Compound & Space group & Method & Remark & Energy of formation [eV/atom] & measured \\
\hline
ordered Zr0.5Ti0.5Mo7 & Cmmm, orthorhombic & DFT (r2SCAN) & - & 0.0 & - \\
Rh2(SO4)3 & R-3 & hybrid DFT (HSE06) & - & -1.2 & - \\
Y3SbS & Pnma, orthorhombic & r²SCAN+rVV10 & - & -1.5 & - \\
DyV2Ga4 & I4/mmm, tetragonal & DFT (r2SCAN) & - & -0.5 & - \\
Sc6Ir5Cu & Immm & DFT (r2SCAN) & - & -1.0 & - \\
yaroshevskite (Cu9V4O18Cl2) & - & r²SCAN+U & - & -1.5 & - \\
Rb3Sm3US8 & R-3m, rhombohedral & r²SCAN+rVV10 & - & -2.1 & - \\
Ti4Pd5Zn & P4/mmm, tetragonal & DFT (r2SCAN) & - & -0.6 & - \\
Ta3Sb5O16 & P-1, triclinic & DFT (r2SCAN) & - & -2.2 & - \\
RhGaBr6 & C2, monoclinic & DFT (r2SCAN) & doubtful: it includes the strain energy of another functional's geometry & -0.9 & - \\
Ru2BC3 & Fmm2, orthorhombic & DFT (LDA) & doubtful: it includes the strain energy of another functional's geometry & 0.4 & - \\
LaPd6As & P4/mmm, tetragonal & DFT (r2SCAN) & - & -0.5 & - \\
ordered Sn1.5Si1.5P4 & Pm, monoclinic & LAK & doubtful: it includes the strain energy of another functional's geometry & 0.1 & - \\
HfZrTa2Si2 & I4mm & DFT (r2SCAN) & - & -0.7 & - \\
La3Rh6Ge5 & Pmmn, orthorhombic & DFT (r2SCAN) & - & -0.9 & - \\
ScSiBi4 & P2/c, monoclinic & r²SCAN+rVV10 & - & -0.2 & - \\
TiCu5Ag3 & Imm2, orthorhombic & DFT-PBEsol & - & 0.1 & - \\
CrMn3Ga2 & P4mm, tetragonal & DFT-PBEsol & - & -0.1 & - \\
CdMoTeO6 & P-421m & r²SCAN+rVV10 & - & -1.7 & - \\
BaSiC3 & P63/mmc, hexagonal & DFT (r2SCAN) & - & -0.2 & - \\
CsHSe & P21/m, monoclinic & MACE-MPA-0 (machine-learned potential) & doubtful: it relaxed to a cell whose proportions differ from the given one's by over 8% & -0.8 & CsHSe (Pm-3m): formation enthalpy = -36.7 kcal/mol, or -0.53 eV/atom (298 K) \\
B33 HfPt & Cmcm & DFT-PBEsol & - & -1.1 & formation enthalpy = -226 kJ/mol (experimental value quoted from Gachon et al.) \\
RhPSe & Pca21, orthorhombic & DFT (r2SCAN) & - & -0.8 & - \\
Pd8BiP2 & C2/m, monoclinic & DFT (r2SCAN) & - & -0.4 & - \\